r²SCAN predicts that Ca9ReO9 in P4/nmm has an incompressibility of 120 GPa.
r²SCAN+U gives barium nickel niobate in P-3m1, trigonal (absolute temperature 300 K) a lattice contribution to the thermal conductivity of 5.2 W/mK, an isotopically pure κ_ph of 5.2 W/mK, a lattice thermal conductivity κ_L for 100 nm grains of 3.6 W/mK, a thermal diffusivity α (lattice only) of 2.1 mm²/s, a volumetric heat capacity at constant volume of 2.48 MJ/(m³ K) and a heat-capacity-weighted mean anharmonic linewidth relative to frequency (%) of 2.0.
a hybrid's calculation of manganese's light (HSE06 ΔSCF on r²SCAN+U's structure, scaled to measurement) predicts that Mg2PN3 in Cc has a Mn²⁺ emission energy of 1.742 eV.
rMGGAC predicts that a (100) slab of LaRhPdSbAs (around 9 Å in thickness, indices relative to the ordered structure's axes, outermost Rh exchanged for Ir) has an electronic density of states near the Fermi level (within about 0.2 eV) of 0.514 states/eV per atom.